| Formula | Space group | System | Method | Remark | Result |
|---|---|---|---|---|---|
| GaAlP2 | R3m | - | r2SCAN | - | vibrational contribution to the free energy at 50 K 52 meV/atom; vibrational contribution to the free energy at 100 K 50 meV/atom; vibrational contribution to the free energy at 200 K 39 meV/atom; vibrational contribution to the free energy at 298 K 20 meV/atom; vibrational contribution to the free energy at 600 K -80 meV/atom; vibrational contribution to the free energy at 1000 K -268 meV/atom |
| Ba4As2S | I-42d | mobile holes (h⁺) | r²SCAN + SOC | - | S at carrier concentration 1e+18 cm⁻³ and T = 600 K 667 μV K⁻¹; S at carrier concentration 1e+19 cm⁻³ and T = 600 K 468 μV K⁻¹; S at carrier concentration 1e+20 cm⁻³ and T = 600 K 273 μV K⁻¹; S at carrier concentration 1e+21 cm⁻³ and T = 600 K 88 μV K⁻¹ |
| a-Nb–O (28.6 at.% Nb and 71.4 at.% O) | - | Al replacing Nb, avg. over sites | r2SCAN | the same calculation in HSE06 failed its lab check; a learned potential made the glass | E(0/−) - E_VBM 1.39 eV; E(−/2−) - E_VBM 0.46 eV; E(0/2−) - E_VBM 0.93 eV |
| V4Cr3Fe intermetallic | P4/mmm | - | r2SCAN | - | cell volume per atom 12.6 A^3/atom |
| Zr3S5Te | P3m1 | at 6 GPa | GFN1-xTB (tight binding) | doubtful: it relaxed to a cell whose proportions differ from the given one's by over 8% | calculated minimum direct band gap 0.055 eV |
| InAl3P2As2(11-20) slab | R3m | d_slab = 4.0 Å | PBEsol | - | surface ionization potential (IP) 5.70 eV |
| ordered BaTe0.2S0.8 | C2/m | evaluated at temperature T = 600 K | r²SCAN+rVV10 | - | cubic anharmonic force as a percentage of the harmonic force at classical thermal displacements 27; four-phonon percentage of the total scattering rate of heat-carrying phonons 11; tunnelling contribution as a percentage of thermal conductivity 13 |
| YAg5Zn2 intermetallic | Immm | - | r2SCAN | - | average Bader volume per Y atom 17.5 Å^3; average Bader volume per Ag atom 20.1 Å^3; average Bader volume per Zn atom 15.9 Å^3 |
| Nb2MoO8 (niobium molybdenum oxide) | P1 | (001) biaxial strain, ε = +2.4% | r2SCAN | - | maximum first-shell O–neighbour separation r_max 2.139 Å; strain perpendicular to the (001) plane -1.640 % |
| ordered Mg0.5Cd0.5Br2 | R-3m | - | a hybrid's calculation of manganese's light (HSE06 ΔSCF on r²SCAN+U's structure, scaled to measurement) | - | Mn²⁺ emission energy 2.014 eV |
| HfSeS on HfSe2 | - | - | r²SCAN+rVV10 with HSE06 band edges | - | electron barrier from the bottom layer into the top layer 0.0199 eV |
| Sr2Nb5O9 (strontium niobium oxide) | P4/mmm | - | r2SCAN | - | shear modulus of elasticity 109 GPa; Young's modulus 276 GPa |